Calculated properties

w-BN [P63mc], -0.5% biaxial strain in the (11-20) plane by PBEsol (remark: without LO-TO splitting) -> highest zone-center phonon frequency 1124 cm-1; vs experimental value: unstrained BN (hexagonal, P63/mmc): highest zone-centre phonon 1370 cm⁻¹ (Lorentz oscillator parameters from literature infrared data)
C6H9O9P3 [No. 2] by r²SCAN+rVV10 -> hole mass (at 11° from a) 2.9 m_e, hole mass (along [111]) 14 m_e
Cs2Mg2SbBi [No. 99] by PET-OMat-S (machine-learned potential) -> lowest optical phonon at the zone centre (negative if imaginary) 48.99 cm⁻¹, mean lattice thermal conductivity at 300 K 1.445 W/(m K), lattice thermal conductivity across the c axis at 300 K 1.915 W/(m K), lattice thermal conductivity along the c axis at 300 K 0.506 W/(m K), mean lattice thermal conductivity at 300 K with a single isotope of each element 1.457 W/(m K)
HfTiN [No. 12] by r2SCAN -> shear modulus 91.0 GPa, Young's modulus 234 GPa, Poisson ratio 0.29, density 9.53 g/cm³, hydrostatic bulk modulus 182 GPa, universal anisotropy index 3.2
SnIr2S5 [No. 10] by r²SCAN+rVV10 -> field gradient Vzz (Sn) -19.3 ×10²¹ V/m², field gradient's asymmetry (Sn) 0.63
Cs2TiSe3 [Cmcm], +1% biaxial strain in the (010) plane by LAK -> calculated band gap 1.5 eV
hexagonal Laves phase ZrAl2, (0001) face, terminated by 3 Al, with Zr beneath and, on the other side, Zr-terminated, with Al beneath by r2SCAN -> mean surface energy 1.67 J/m², mean tensile surface stress averaged over directions 1.6 N/m
Y2Pt [Pnma] by r2SCAN -> plasma frequency 2.45 eV, rms Fermi velocity 2.50 ×10⁵ m/s, resistivity times mean free path 22.0 ×10⁻¹⁶ Ω m², lowest plasma frequency 1.77 eV, highest plasma frequency 2.98 eV, resistivity times mean free path along best axis 15.0 ×10⁻¹⁶ Ω m²